Calculations on a (112̄0)-oriented trigonal TiCrSb₂ surface [P3̄m1] (8.1-Å-thick slab) with r2SCAN meta-GGA yield a work function φ of 4.44 eV. With r2SCAN+U, we obtain for monoclinic CoFeHTeO₆ [Pc] a mass density of 5.59 g/cm^3. Calculations on tetragonal InGaAsSb [P4mm] with GGA-PBEsol yield a lowest zone-center optical phonon frequency (negative if imaginary) of 21.52 1/cm. Calculations on a (112̄0)-oriented rhombohedral TiBi₂AlO₆ surface [R3̄] (11.1-Å-thick slab) with GGA-PBEsol yield a surface EA of 3.68 eV. Calculations on tetragonal IrRhAl₂ [P4/mmm] with MACE-MPA-0 (machine-learned potential) yield a formation enthalpy of -1.03 eV/atom. Calculations on monoclinic Li₇VF₉ [Cm] with r2SCAN+U yield a largest site-resolved magnetic moment of 2.19 μ_B, a magnetic polarization J of 0.00 T and a ferromagnetic stabilization energy relative to the lowest competing magnetic order of -116 meV per magnetic atom. With GGA-PBEsol, we obtain for trigonal BaGaO(BO₃) [P3] an average volume per atom of 13.8 Å3/atom. Calculations on Tl3Fe5O10 [R3] with r2SCAN+U yield a mass density of 7.59 g/cm^3 and an E_hull (compound itself excluded from the hull) of 62 meV/atom. With r2SCAN meta-GGA, we obtain for orthorhombic LuPt₂Si [Pnma] a calculated band gap E_g of 0.00 eV. With GGA-PBEsol, we obtain for monoclinic V₂SeS [C2/m] (-2.25% strain along [010], no Poisson relaxation) a calculated band gap E_g of 0.00 eV. With r2SCAN meta-GGA, we obtain for tetragonal Mn₂Co₃NiSi₂ [P4₂/mcm] a mass density of 7.52 g/cm^3, an E_hull (compound itself excluded from the hull) of 0 meV/atom, an energy of cohesion of 4.82 eV/atom and a N(E_F) of 0.24 per eV per atom. Calculations on tetragonal MgCo₂Ni₂B₄ [P4₂mc] with r2SCAN meta-GGA yield a total magnetic moment per atom of 0.00 Bohr magnetons per atom. Calculations on orthorhombic Li₃TaO₄ (lithium orthotantalate) [Pmn2₁] with HSE06 hybrid DFT yield a total magnetic moment per atom of 0.00 Bohr magnetons per atom. Calculations on IrCuB [Fdd2] with phonons alone in PBEsol, at 300 K yield an electron MFP at 300 K of 9.2 nm. With r2SCAN meta-GGA, we obtain for orthorhombic K₂Li₃InO₄ [Ibam] a mass density of 3.30 g/cm^3, an E_hull (compound itself excluded from the hull) of 67 meV/atom and an energy of cohesion of 3.76 eV/atom. With r2SCAN meta-GGA, we obtain for hexagonal ReIrB₄ [P6̄m2] a mass density of 12.71 g/cm^3, an E_hull (compound itself excluded from the hull) of 23 meV/atom, an energy of cohesion of 6.86 eV/atom and a N(E_F) of 0.22 per eV per atom. Calculations on KSnAs [P63mc] with HSE06@PBE yield a calculated min. direct gap of 0.836 eV. With r2SCAN+rVV10, we obtain for LiNbI2Cl6 [P2/m] a calculated band gap E_g of 1.00 eV. With r2SCAN meta-GGA, we obtain for NpNiGa [P-62m] a mass density of 11.42 g/cm^3, an E_hull (compound itself excluded from the hull) of -70 meV/atom, an energy of cohesion of 4.45 eV/atom and a N(E_F) of 0.79 per eV per atom. With GGA-PBEsol, we obtain for trigonal TiRuCN [P3m1] (keeping the TiHfCN lattice) a density of states within about 0.2 eV of the Fermi energy of 0.581 states/eV per atom, a mean carrier speed at the Fermi energy of 3.188 10⁵ m/s, a free-carrier plasma energy averaged over all directions of 4.306 eV, an ab-plane unscreened plasma frequency of 4.380 eV, an intraband plasma frequency ω_p (E ∥ c) of 4.156 eV and an orientation-averaged ρλ product of 9.831 10⁻¹⁶ Ω m². With GGA-PBE, we obtain for K2ZnO2 [Ibam] a calculated smallest direct band-gap energy E_g,dir of 1.99 eV. With GGA-PBEsol, we obtain for hexagonal HfMoN₂ [P6̄m2] a formation enthalpy of -0.99 eV/atom. Calculations on Ba2LaPaO6 [Fm-3m] with r2SCAN meta-GGA yield an optical dielectric constant calculated with r2SCAN of 4.07. Calculations on tetragonal NaSH (sodium bisulfide) [P4mm] with HSE06 hybrid DFT yield a calculated band gap E_g of 3.50 eV. Calculations on InGaN2 [P3m1] (-1.2% biaxial strain in the (0001) plane) with MACE-MPA-0 (machine-learned potential) yield an average volume per atom of 13.6 Å3/atom. Calculations on LiLaSnP2 [Pnma] with r2SCAN meta-GGA yield a total magnetic moment per atom of 0.00 Bohr magnetons per atom. With r2SCAN+rVV10, Reuss's bound at 300 K, we obtain for ZrGe [Fm-3m] a B_R (300 K, r2SCAN) of 115 GPa. Calculations on TaNbN [P4/nmm] with WC yield a density of states within about 0.2 eV of the Fermi energy of 0.545 states/eV per atom. Calculations on trigonal Pt₂Cu [P3̄m1] with r2SCAN meta-GGA yield a density of states within about 0.2 eV of the Fermi energy of 0.918 states/eV per atom and a mean carrier speed at the Fermi energy of 4.899 10⁵ m/s. Calculations on Hg2AuSbF6 [R-3] with r2SCAN+rVV10, for the best-conducting or the mean polarisation yield a lowest plasmon energy ħω_p (highest-conductivity or averaged polarization) of 3.25 eV. With the Bethe-Salpeter equation (on r2SCAN's bands), we obtain for rock-salt strontium selenide [Fm3̄m] a S_1 exciton binding energy (BSE) of 0.278 eV, a first bright exciton energy above S_1 of 19 meV, a total oscillator strength of the lowest bright exciton of 3.94 per nm³, a polarization-maximized oscillator strength of the lowest bright excitonic transition of 3.9 per nm³ and an exciton singlet–triplet splitting of 60.9 meV. Experiment gives CuScS2 (P3m1) a volume of 18.40 Å³/atom (diffraction). Calculations on CuScS2 [P3m1] with r2SCAN+rVV10 yield an average volume per atom of 17.9 Å3/atom.